DFT results

| Formula | Symmetry | Case | Method | Mean atomic volume [Å3/atom] | experiment |
|---|---|---|---|---|---|
| Ti$_2$NbCN$_2$ | I4/mmm, #139 | - | GGA-PBE | 10 | - |
| zinc-blende CdS | F-43m | at 2 GPa | PET-MAD-S 1.6 (machine-learned potential) | 25 | CdS (F-43m) at ambient pressure: volume = 24.81 Å³/atom (diffraction) |
| intermetallic Ta$_3$W$_3$Al$_2$ | R32, #155 | - | GGA-PBE | 16 | - |
| strontium zinc nitride (Sr$_2$ZnN$_2$) | I4/mmm, #139 | pressure: 20 GPa | WC | 15 | Sr2ZnN2 (I4/mmm) at ambient pressure: volume = 19.24 Å³/atom (diffraction) |
| AuGa2 | Fm-3m | - | GGA-PBEsol | 19 | volume = 18.57 Å³/atom (diffraction) |
| strontium palladium phosphide (SrPd$_9$P$_5$) | P6$_3$/mmc, #194 | - | r²SCAN | 17 | - |
| HfMoCN | P3m1, #156 | - | r2SCAN+D3(BJ)-ATM | 11 | - |
| diindium pentatelluride(I) | Cc, #9 | - | r2SCAN+rVV10 | 35 | In2Te5 (C2/c): volume = 35.19 Å³/atom (diffraction) |
| BiAu4Ce | F-43m, #216 | - | r²SCAN | 22 | - |
| lead | Fm-3m, #225 | - | r2SCAN+rVV10 | 30 | volume = 30.33 Å³/atom (diffraction) |
| tin silicide (SnSi$_{11}$) | Cm, #8 | - | GGA-PBEsol | 21 | - |
| AuCu3-type LuPd$_3$ | - | - | PET-OMAD-S (machine-learned potential) | 16 | volume = 16.35 Å³/atom (diffraction) |